First-principles data

formula & space group & case & theory & remark & result & measured \\
\hline
Cu(NH3)2CO3 & P2_1/c, no. 14 & - & r2SCAN+rVV10 & - & V/N 8.1 Å³/atom & volume 8.48 Å³/atom (diffraction) \\
Zr3RuZn2 & P-3m1 & (10-10) surface, 15.9 Å film & PBEsol & - & surface energy σ 1.82 J/m² & - \\
PbLiCsSe2 & C2/m, no. 12 & - & r2SCAN+rVV10 & - & absolute value of the nuclear quadrupole coupling constant of lithium 0.044 MHz; maximum lithium nuclear quadrupole resonance (NQR) frequency 0.025 MHz; V_zz at the Pb nucleus -24.7 ×10²¹ V/m²; EFG asymmetry parameter η at the Pb site 0.26 & - \\
InLi4AsO6 & C2, no. 5 & silicon at the arsenic position (SiAs), at the allowed chemical potentials that minimize its formation energy & r2SCAN with HSE06 band edges & further charges may be stable & E_f(q = 0, E_F = E_VBM) 1.20 eV; E_f(q = -1, E_F = E_VBM) 2.82 eV & - \\
GaMn2Se4 & Fd-3m, no. 227 & - & r2SCAN & - & V_zz at the Mn nucleus 1.06 ×10²¹ V/m²; EFG asymmetry parameter η at the Mn site 0.00; absolute value of the nuclear quadrupole coupling constant of manganese 8.45 MHz; maximum manganese nuclear quadrupole resonance (NQR) frequency 2.54 MHz; V_zz at the Ga nucleus 0.00 ×10²¹ V/m²; V_zz at the Se nucleus 17.5 ×10²¹ V/m² & - \\
SrWO4(101) deposited on rhombohedral InSe(0001) & - & - & r2SCAN+rVV10 & - & work of separation (WoS) 0.296 J/m²; shortest nearest-neighbour distance across the interface 3.11 Å; interface dipole -0.280 eV & - \\
Bi2SbTe3 & P-3m1 & - & HSE06+D3 & - & volumetric mass density 8.06 g/cm3; signed distance to the hull of all other phases (positive above) 7 meV atom⁻¹ & - \\
Ir4RaS8 & C2/m, no. 12 & - & r2SCAN & - & occupation n_5d per Ir atom 7.5; barycentre of the filled part of the Ir 5d band referenced to the valence band edge E_v -3.03 eV; occupation n_3p per S atom 4.5; barycentre of the filled part of the S 3p band referenced to the valence band edge E_v -4.02 eV & - \\
Hf2N2Se & P6_3/mmc, no. 194 & +1.5% biaxial strain parallel to (0001) & PBEsol & - & softest optical mode frequency at q = 0 (negative if unstable) 52.80 cm-1 & - \\
AlRuSr2O6 & Fm-3m, no. 225 & +1% biaxial strain parallel to (001) & PBEsol+DMFT & not the ground state & maximum long-time d-shell magnetic moment in the paramagnetic phase 2.302 Bohr magnetons; largest equal-time local magnetic moment of any d shell 2.624 Bohr magnetons & - \\
SnHf3 & I4/mmm, no. 139 & - & r2SCAN & - & magnetization M 0.00 μB/atom & - \\
Na3Au2Br & P4/mmm & - & MACE-MPA-0 (machine-learned potential) & - & arithmetic mean of the Voigt and Reuss shear moduli 11.38 GPa; modulus of elasticity (Hill average) 29.36 GPa; single-crystal elastic constant C11 39.06 GPa; single-crystal elastic constant C12 11.37 GPa; single-crystal elastic constant C13 14.98 GPa; single-crystal elastic constant C33 52.01 GPa & - \\
SnPdBaGe2 & I4mm, no. 107 & - & r2SCAN & - & V_zz at the Ba nucleus 0.93 ×10²¹ V/m²; EFG asymmetry parameter η at the Ba site 0.00; absolute value of the nuclear quadrupole coupling constant of barium 5.33 MHz; maximum barium nuclear quadrupole resonance (NQR) frequency 2.66 MHz; V_zz at the Pd nucleus -0.65 ×10²¹ V/m²; EFG asymmetry parameter η at the Pd site 0.00 & - \\
Mg2PtSi & P63/mmc & - & r2SCAN & - & ħω_p 4.6 eV; square root of the mean-square Fermi velocity 0.83 ×10⁶ m/s; density of states at the Fermi level for both spins 0.20 per eV per atom; electron–phonon coupling constant λ 0.29; transport electron-phonon coupling constant 0.25; phonon energy ħω where cumulative λ_tr(ω) reaches λ_tr/2 16 meV & - \\
GaSrPO & P3m1, no. 156 & - & PET-MAD-S 1.6 (machine-learned potential) & without LO-TO splitting & highest-frequency Γ mode without LO–TO splitting 573 cm-1 & - \\
CoLa4O8 & C2/c, no. 15 & - & r2SCAN+U & - & elastic tensor component C44 66.9 GPa; elastic tensor component C55 67.2 GPa; elastic tensor component C66 51.3 GPa; elastic tensor component C15 -8.1 GPa; elastic tensor component C25 1.1 GPa; elastic tensor component C35 -7.6 GPa & - \\
PbTh7 & Fm-3m, no. 225 & - & r2SCAN & - & CIE 1976 lightness 89; redness (a*) 0.00; CIELAB b* (+ yellow, − blue) 1; CIE 1976 a,b chroma 1 & - \\
HfZr4N6 & Cmcm & - & r2SCAN & - & worst-axis resistivity scaling figure of merit ρ_0 × λ 48.0 ×10⁻¹⁶ Ω m² & - \\
CuPS & Pnma, no. 62 & - & r2SCAN+rVV10 & - & ΔE_f -0.30 eV/atom & - \\
O-terminated diamond(001)/Ir interface & - & - & r2SCAN & - & specific interfacial energy 1.50 J/m² & - \\
Al2Zn2La & I4/mmm, no. 139 & - & r2SCAN & - & R at λ = 450 nm 60 %; R at λ = 550 nm 58 %; R at λ = 633 nm 58 %; R at λ = 650 nm 58 % & - \\
D019 SnNi3 & - & - & r2SCAN & metallic, and in good metals electrons carry most of the heat & electronic part of the thermal conductivity at 300 K derived from the electrical resistivity via the W–F law 64 W m-1 K-1; ratio of bulk to shear moduli (K/G) 2.52; longitudinal speed of sound 5.41 km/s; sound velocity v_T (shear mode) 2.76 km/s; Debye sound velocity v_D 3.09 km/s; Debye temperature T_D 396 K; minimum lattice contribution to the thermal conductivity 1.1 W m-1 K-1 & - \\
AuGd3O6 & P-1, no. 2 & - & r2SCAN & - & elastic tensor component C24 -8.5 GPa; elastic tensor component C25 -11.5 GPa; elastic tensor component C26 12.1 GPa; elastic tensor component C34 -6.7 GPa; elastic tensor component C35 -26.0 GPa; elastic tensor component C36 0.3 GPa & - \\
ordered Cd0.8Mg0.2Se & R-3m, no. 166 & - & PBEsol & - & softest optical mode frequency at q = 0 (negative if unstable) -35.81 cm-1 & - \\
ZnAu2Ti (100) & Fm-3m, no. 225 & top layer TiZn, then 2 Au and, on the other side, top layer 2 Au, then TiZn & r2SCAN & - & surface energy averaged over both terminations 1.71 J/m²; average tensile surface stress (τ_11 + τ_22)/2 1.8 N/m & - \\
ZnSrBaGe & Amm2, no. 38 & - & PET-OMat-S (machine-learned potential) & - & ΔE_f -0.38 eV/atom & - \\
Li4O3H3Cl & P2_1/m, no. 11 & hole-type charge carriers & r2SCAN + spin-orbit coupling & The holes are so heavy that they may hop rather than move in bands, which the calculation assumes & absolute Seebeck coefficient S(T = 600 K) at doping level N = 1e+18 cm⁻³ 839 uV/K; absolute Seebeck coefficient S(T = 600 K) at doping level N = 1e+19 cm⁻³ 640 uV/K; absolute Seebeck coefficient S(T = 600 K) at doping level N = 1e+20 cm⁻³ 442 uV/K; absolute Seebeck coefficient S(T = 600 K) at doping level N = 1e+21 cm⁻³ 247 uV/K & - \\
In5Sr5Si & P-6m2, no. 187 & - & r2SCAN & - & bare intraband plasma frequency ħω_p 2.18 eV; unscreened plasma energy (minimum over polarisation directions) 1.73 eV; lowest volume plasmon energy E_p 10.75 eV; plasmonic quality factor −ε_1/ε_2 at 633 nm 0.15; solar-weighted absorptance of an optically thick sample 43 %; daylight transmittance of a 10 nm film 25 % & - \\
ordered Mg0.4Cd0.2Zn0.4Te & I-4m2, no. 119 & - & HSE06 with spin-orbit coupling & - & calculated E_g 2.04 eV & - \\
Bi13Ta12.4Zr8O66.6 glass & - & - & r2SCAN+rVV10 & a learned potential made the glass & Cahill-Watson-Pohl minimum thermal conductivity at T = 300 K 0.68 W m-1 K-1; Cahill–Pohl κ_min(T → ∞) 0.72 W m-1 K-1; longitudinal speed of sound 3.73 km/s; shear-wave velocity V_S 1.99 km/s & - \\
NiCoMo2 (100) & I4/mmm, no. 139 & thickness t = 5.5 Å & SevenNet-0 (machine-learned potential) & - & surface energy σ 2.64 J/m² & - \\
NbMn2Si & Fm-3m, no. 225 & - & r2SCAN & - & V/N 14.0 Å³/atom & - \\